According to HSE12s, SnSi4C (Cm, no. 8) has a calculated band-gap energy of 0.00 eV. At the r2SCAN meta-GGA level, AlCuF5 (Immm, no. 71) shows an E_hull of 50 meV per atom, an E_coh per atom of 4.64 eV per atom and a ρ_calc of 3.88 g/cm³. According to r2SCAN meta-GGA, Al2CaP2 (P63/mmc, no. 194) has a maximum polar LO phonon wavenumber of 424 cm^-1. At the DFT-LDA level, AlScPAs (P-4m2, no. 115) shows a formation energy from the elements of -0.63 eV per atom. At the PBEsol+DMFT level, CuFeSi (Cmcm, no. 63) (pressure: 16 GPa) shows a highest long-lived on-site d-electron moment in the paramagnetic (PM) phase of 0.635 μ_B, a highest instantaneous on-site magnetic moment of the d electrons of 1.776 μ_B and a mass enhancement m*/m of 1.855. According to r²SCAN+rVV10, glassy Al0.54Hf0.41Ta0.05O1.755 (remark: a learned potential made the glass; this method failed its lab check; its conductivities tend to be low) has a thermal conductivity at 600 K from Allen-Feldman theory of 1.12 W/(m K). Measurements on NbS2Cl2 (C2/m) find a = 6.278, b = 11.091, c = 6.693 Å (crystal structure determination, on the paper's own axes). According to r²SCAN+rVV10, NbS2Cl2 (C2/m, no. 12) has an a-axis lattice constant of 6.258 Å, a cell parameter along the b axis of 11.107 Å, a lattice constant c of 6.666 Å and a unit-cell angle β of 110.84 degrees. At the r²SCAN+rVV10 level, La2PtP (R-3m) shows a formation energy from the elements of -1.41 eV per atom.